Simulation summary

LiScS2 [R-3m], at 8 GPa
functional: optB88-vdW
mean atomic volume: 16.1 Å^3/atom

tetragonal In2GaP3 [I-4m2]
functional: DFT-PBEsol
mean atomic volume: 23.5 Å^3/atom

KCl, P = 2 GPa
functional: DFT (LDA)
mean atomic volume: 26.3 Å^3/atom
lab value: KCl (Fm-3m) at ambient pressure: volume = 31.08 Å³/atom (298 K, diffraction)

trigonal GaCaSiH [P3m1]
functional: DFT-r2SCAN
mean atomic volume: 17.1 Å^3/atom
lab value: volume = 17.26 Å³/atom (diffraction)

orthorhombic Al3Ca2Si4 [Cmc21]
functional: DFT-r2SCAN
mean atomic volume: 18.7 Å^3/atom

rock-salt SrS
functional: PET-MAD-S 1.6+D3(BJ) (machine-learned potential)
mean atomic volume: 27.2 Å^3/atom
lab value: volume = 27.27 Å³/atom (diffraction)

CsHgSbSe3 [Cmc21]
functional: r2SCAN+rVV10
mean atomic volume: 31.7 Å^3/atom

tetragonal CrCl [I-4m2]
functional: DFT-r2SCAN
mean atomic volume: 21.3 Å^3/atom

cristobalite-like GeSe2 [I-42d]
functional: rSCAN
mean atomic volume: 27.9 Å^3/atom

C40 CrSi2
functional: DFT (LDA)
mean atomic volume: 11.3 Å^3/atom
lab value: volume = 12.02 Å³/atom (diffraction)

Ca3Al2As4 [Pnnm]
functional: r2SCAN+rVV10
mean atomic volume: 23.8 Å^3/atom

trigonal LuLiTe2 [P-3m1]
functional: DFT-HSE06
mean atomic volume: 27.7 Å^3/atom

tetragonal PbNbSr2O6 [P4/mmm]
functional: MACE-MPA-0 (machine-learned potential)
mean atomic volume: 15.5 Å^3/atom

Zr2SnO6 [P312]
functional: DFT-r2SCAN
mean atomic volume: 12.5 Å^3/atom

trigonal LaLiPo2 [P3m1]
functional: r2SCAN+rVV10
mean atomic volume: 36.6 Å^3/atom

Al3P2As [P3m1]
functional: DFT (LDA)
mean atomic volume: 20.8 Å^3/atom

NaVWO6 [P-3]
functional: DFT-r2SCAN
mean atomic volume: 12.5 Å^3/atom

PrNi2Ge2 [P4/nmm]
functional: DFT-PBE
mean atomic volume: 17.1 Å^3/atom
lab value: PrNi2Ge2 (I4/mmm): volume = 16.77 Å³/atom (diffraction)

rock-salt ZnO [Fm-3m]
functional: DFT-PBE
mean atomic volume: 10.1 Å^3/atom
lab value: ZnO (P63mc): volume = 11.90 Å³/atom (293 K, diffraction)

orthorhombic Co3F8 [Cmmm]
functional: r2SCAN+U
mean atomic volume: 12.1 Å^3/atom

trigonal ZnLa2O4 [P-3m1]
functional: DFT-r2SCAN
mean atomic volume: 18.1 Å^3/atom

tetragonal In3Pd4Ce [P4/mmm]
functional: DFT-PBE
mean atomic volume: 19.6 Å^3/atom

HfTaNbC3 [P3m1]
functional: DFT-r2SCAN
mean atomic volume: 11.6 Å^3/atom

monoclinic TaCuFr2S4 [C2]
functional: r2SCAN+rVV10
mean atomic volume: 31.2 Å^3/atom